First-principles data

formula, space group, case, functional, remark, result, measured
Al11 La1 Ru1, C2/m, -, r²SCAN, -, free-carrier plasma energy without interband screening 5.01 eV; minimum Drude plasma frequency over polarization directions 4.00 eV; first (lowest) plasmon energy 15.47 eV; negative of the ratio of the real to the imaginary part of the permittivity at 633 nm 0.53; opaque-surface solar absorptance α_sol 28 %; T_vis of a 10 nm film 14 %, -
Ba2 Bi1 Ir1 O6, Fm3̄m, -, HSE06, -, theoretical electronic band gap 1.13 eV, -
Ca2Cu(PO4)2, P-1, -, r²SCAN, -, bulk modulus divided by modulus of rigidity 2.27; compressional wave velocity 5.77 km s⁻¹; transverse elastic wave velocity vt 3.04 km s⁻¹; average acoustic velocity 3.40 km s⁻¹; Debye temperature θD 431 K; minimal lattice thermal conductivity (k_min) 1.2 W/m-K, -
Co1 Sn1 Y1, Pnma, "(100) facet, outermost layer Y, subsurface Co", r²SCAN, -, direction-averaged surface stress (tensile positive) 1.0 N/m, -
Al3 Ir1 Sc3 Si2, P6̄2m, -, r²SCAN, -, reflectance trough wavelength 510 nm; dip reflectance 44 %, -
Ga1 P1, P6₃/mmc, -, rSCAN, -, volume per atom 16.9 A^3/atom, Ga1 P1 (F-43m): volume = 20.24 Å³/atom (diffraction)
F6 Sn1 Sr1, P312, sheared by +1.8% between the [112̄0] and [11̄00] axes, WC, -, strain energy per atom 0.087 meV per atom; shear stress 0.105 GPa, -
SrTb2S4, Pnma, -, r²SCAN, -, C44 41.4 GPa; C55 25.5 GPa; C66 31.3 GPa, -
Ga1 In3 O6, R3̄, "Mg_Ga defect, Wyckoff site 3a, x = 0, y = 0, z = 0", r2SCAN with HSE06 band edges, -, number of singly occupied orbitals in the +1 charge state 0.00; number of singly occupied orbitals in the 0 charge state 1; number of singly occupied orbitals in the -1 charge state 0.00, -
pseudowollastonite (CaSiO3), C2/c, "O vacancy, site 8f at 0.15 0.15 0.19", r2SCAN with HSE06 band edges, further charges may be stable, number of singly occupied orbitals in the +2 charge state 0.00; number of singly occupied orbitals in the +1 charge state 1; number of singly occupied orbitals in the 0 charge state 0.00, -
O4 P1 Rh1, Cmcm, -, HSE06, -, theoretical direct band gap 2.61 eV; theoretical fundamental gap including spin–orbit effects 2.55 eV, -
B2 O6 Sr1 V1, P1̄, -, r2SCAN+U, -, average Bader volume per Sr atom 16.8 Å3; average Bader volume per V atom 6.8 Å3; average Bader volume per B atom 1.6 Å3; average Bader volume per O atom 14.1 Å3, -
Cs2 Hg3 I8, Cm, -, r²SCAN, -, theoretical direct band gap 2.13 eV, -
C₂₄H₃₀N₂O₆, P1, -, r2SCAN+rVV10 shifted to the HSE06 gap, -, "refractive index n at 49° from [100] (λ = 589 nm) 1.64; n (λ = 589 nm, E nearly ⊥ ab) 1.76; refractive index n at 38° from [010] (λ = 589 nm) 1.82", -
Ni5 Pt3, P4/mmm, -, MEAM (force field), -, lowest optical-branch frequency at the BZ center (negative for an imaginary mode) 52.23 1/cm, -
Ba1 Fe2 Ho1 O5, Pmma, -, r2SCAN+U, -, C44 46.0 GPa; C55 43.4 GPa; C66 119 GPa, -